Tungsten's atomic electron affinity is 79 kJ/mol.

Tables give the atomic electron affinity of copper as 119 kJ/mol.

The element bismuth has an atomic electron affinity of 91 kJ/mol.

Gallium's atomic electron affinity is 29 kJ/mol.